Calculations on triclinic CuWO4 (P-1, no. 2) (geometry: r2SCAN) with r2SCAN with its own U and V yield a spin moment of Cu of 0.80 μB. In the lab, it shows an ordered moment of 0.67 μB (for Cu).